compound & space group & case & functional & remark & result & experimental value \\
\hline
AgCuS & Cmc21 & - & r2SCAN & - & ρ$_{calc}$ 6.14 g cm⁻³; energy above the convex hull of competing phases 27 meV atom⁻¹; cohesive energy (E$_{coh}$) 3.40 eV atom⁻¹ & AgCuS (stromeyerite, Cmcm): density = 6.194 g/cm³ (X-ray density) \\
IrMnK$_{2}$O$_{6}$ & #146 & - & r2SCAN & - & ρ$_{calc}$ 5.01 g cm⁻³; energy above the convex hull of competing phases 62 meV atom⁻¹; cohesive energy (E$_{coh}$) 4.41 eV atom⁻¹ & - \\
1T-PtSSe & - & isolated sheet, 1L & LDA & - & cleavage energy E$_{cl}$ 0.40 J/m2 & - \\
hawleyite (CdS) & - & - & r2SCAN & - & ρ$_{calc}$ 4.72 g cm⁻³; energy above the convex hull of competing phases -413 meV atom⁻¹ & density = 4.82 g/cm³ (cubic) \\
CsCdAs & P63/mmc & element: Cs & PBEsol, harmonic & - & lowest non-acoustic phonon frequency at Γ using the PBEsol functional (negative values denote imaginary modes) 36 cm^-1; ω$_{max}$(Γ) (PBEsol, no NAC) 188 cm^-1; lowest phonon frequency at cell-doubling q-points (PBEsol, negative if imaginary) 21 cm^-1; PBEsol minimum phonon frequency ω$_{min}$ (negative if imaginary, otherwise set to 0) 0 cm^-1; ω$_{max}$ (PBEsol phonons) 205 cm^-1; average phonon frequency (PBEsol) 90 cm^-1 & - \\
C16 Zr2Ni & I4/mcm & (101) surface, 6.0 Å film & LDA & doubtful: it includes the strain energy of another functional's geometry & surface energy 2.09 J/m2 & - \\
NaH & #194 & - & HSE06 & - & computed E$_{gap}$ 4.26 eV & - \\
zinc-blende GaAs & F-43m & - & vdW-DF-cx & without LO-TO splitting & highest optical phonon frequency at Γ 262 cm^-1 & highest zone-centre phonon = 269 cm⁻¹ (far-infrared ellipsometry) \\